DFT results

DFT-r2SCAN run on CeMgSi2Te6 in R3 finished: mean atomic volume = 33.7 Å³/atom
rigid-ion Morse (force field) run on α-LiAlO2 in R-3m finished: mean atomic volume = 7.9 Å³/atom [expt.: LiAlO2 (P41212): volume = 10.43 Å³/atom (345 K, diffraction)]
DFT-PBEsol run on TiRuIrAl in F-43m finished: mean atomic volume = 13.7 Å³/atom
DFT-HSE06 run on Ag2GeS3 in Cc finished: mean atomic volume = 22.6 Å³/atom [expt.: Ag2GeS3 (Cmc21): volume = 22.06 Å³/atom (diffraction)]
DFT-r2SCAN run on InOCl (indium oxide chloride) in P4/nmm finished: mean atomic volume = 23.8 Å³/atom
r2SCAN+U run on Sr3Fe2SiO8 in Pmc21 finished: mean atomic volume = 13.1 Å³/atom
DFT-r2SCAN run on RaC4O4 in I41/a finished: mean atomic volume = 14.2 Å³/atom
DFT-PBEsol run on Ga2SbN in P-4m2 finished: mean atomic volume = 18.8 Å³/atom